Crystal & Symmetry & System & Theory & Remark & Result & measured \\
\hline
RbSc2NTe2 & P4/mmm & - & r²SCAN+rVV10 & - & magnetic moment 0.00 μB per atom & - \\
Au$_{5}$Cs$_{4}$Na & Amm2 & - & DFT (r2SCAN) & - & volume 36.1 Å³ per atom & - \\
BeCs$_{2}$Mn$_{2}$S$_{4}$ & P4$_{2}$/nnm & - & r²SCAN+rVV10 & - & magnetic moment 0.00 μB per atom & - \\
rock salt niobium monocarbide & - & - & DFT (r2SCAN) & - & magnetic moment 0.00 μB per atom & - \\
BiBr3 & P21/c & - & HSE06+D3 & - & calculated band gap 3.36 eV & - \\
GeMg$_{2}$Rh$_{3}$ & P6$_{3}$/mmc & - & DFT (r2SCAN) & - & formation energy -0.50 eV per atom & - \\
Ni2PbSb & P-6m2 & - & DFT (r2SCAN) & - & magnetic moment 0.00 μB per atom & - \\
HgO$_{4}$Pt$_{3}$ & Cmmm & - & DFT (r2SCAN) & - & shear modulus 34 GPa; Young's modulus 95 GPa & - \\
Co$_{2}$MgMn$_{3}$Ni$_{2}$ & Pn$\bar{3}$m & - & DFT (r2SCAN) & - & calculated band gap 0.00 eV & - \\
Cr$_{2}$Se$_{2}$Te & - & two-dimensional structure, bilayer, 180° twist, Te on top of Se & rev-vdW-DF2 & - & largest spin moment on one atom 2.992 μB & - \\
rock-salt TiN & Fm-3m & - & DFT (PBE) & - & volume 9.6 Å³ per atom & volume = 9.51 Å³/atom (diffraction) \\
AlMo$_{3}$ & Pm$\bar{3}$m & - & DFT (PBE) & - & lowest optical phonon at the zone centre (negative if imaginary) 143.0 cm⁻¹ & - \\
Ge$_{2}$SeTe & Pmc2$_{1}$ & two-dimensional structure, N = 3 layers & r²SCAN+rVV10 & doubtful: the cells may differ in a second way, such as a distortion that only some of them made, so their differences needn't come from the stated change & cleavage energy 0.58 J/m² & - \\
B$_{2}$Na$_{3}$O$_{6}$Sc & P$\bar{1}$ & - & DFT (r2SCAN) & - & magnetic moment 0.00 μB per atom & - \\
BiBrI$_{2}$ & Immm & - & r²SCAN+rVV10 & - & formation energy -0.57 eV per atom & - \\
YB$_{6}$ (yttrium hexaboride) & Pm$\bar{3}$m & - & DFT (r2SCAN) & - & width of the clear window above the lowest plasmon 0.21 eV; width of the hyperbolic range of photon energy 0.00 eV; lightness L* 44; redness a* -3; least plasma energy over polarisations 5.88 eV; plasmonic quality −ε1/ε2 at 555 nm 0.00 & - \\
F$_{7}$GeLu & P2$_{1}$/c & - & DFT (r2SCAN) & - & calculated band gap 6.59 eV & - \\
Mg$_{2}$N$_{4}$SiSn & I$\bar{4}$ & uniaxial strain ∥ [001]: +1.6% & DFT (PBE) & - & hole mass (harmonic mean over directions) 1.165 m_e; energy relative to the unstrained cell 0.916 meV/atom; uniaxial stress, positive in tension 1.510 GPa & - \\
Ba$_{2}$CuO$_{3}$ & Immm & - & DFT (PBEsol) & - & formation energy -2.00 eV per atom & - \\
ILuS & Pmmn & - & r²SCAN+rVV10 & - & volume 32.1 Å³ per atom & - \\
GaLa$_{2}$MnO$_{6}$ & P2$_{1}$/c & - & r²SCAN+U & - & volume 12.1 Å³ per atom & - \\
LiMgPO$_{4}$ (lithium magnesium phosphate) & Pnma & - & a hybrid's calculation of manganese's light (HSE06 ΔSCF on r²SCAN+U's structure, scaled to measurement) & - & energy of Mn²⁺'s emission 1.93 eV & - \\
rock salt tin carbide & - & lithium substituting for tin, sublattice concentration 1/16 & SevenNet-l3i5 (machine-learned potential) & - & substitution energy -1.26 eV & - \\
zircon thorium germanate & - & - & DFT (r2SCAN) & - & rise of pressure for each kelvin at fixed volume and 300 K by r2SCAN 1.18 MPa/K & - \\
HgLuSn & F$\bar{4}$3m & - & DFT (PBEsol) & without LO-TO splitting & highest zone-center phonon 123 cm⁻¹ & - \\
PrPd2Bi & Fm-3m & - & DFT (r2SCAN) & 4f moments left out & magnetic moment 0.00 μB per atom & - \\
B2 CaTl & - & - & PET-OMAD-S (machine-learned potential) & - & volume 28.0 Å³ per atom & volume = 28.47 Å³/atom (diffraction) \\
BaSi$_{4}$ & I4/mmm & - & DFT (PBEsol) & - & Drude plasma energy (mean over directions) 6.697 eV; Drude plasma energy (in the basal plane) 7.470 eV; Drude plasma energy (along c) 4.788 eV; resistivity times mean free path, ρλ (mean over directions) 10.57 10⁻¹⁶ Ω m²; resistivity times mean free path, ρλ (in the basal plane) 9.012 10⁻¹⁶ Ω m²; resistivity times mean free path, ρλ (along c) 16.14 10⁻¹⁶ Ω m² & - \\
Cl$_{6}$Rb$_{2}$Se & Fm$\bar{3}$m & - & r²SCAN+rVV10 & - & density 3.15 g/cm³; energy above competing phases -103 meV/atom; cohesive energy 2.77 eV/atom & density = 3.07 g/cm³ (cubic I1_1) \\
HfMoN$_{2}$ & P$\bar{6}$m2 & - & DFT (PBEsol) & - & lowest optical phonon at the zone centre (negative if imaginary) 95.85 cm⁻¹ & - \\
PaIr & Cmcm & - & DFT (r2SCAN) & - & magnetic moment 0.00 μB per atom & - \\
AgNbRb$_{2}$S$_{4}$ & Fddd & - & DFT (r2SCAN) & - & density 3.44 g/cm³; cohesive energy 4.03 eV/atom & - \\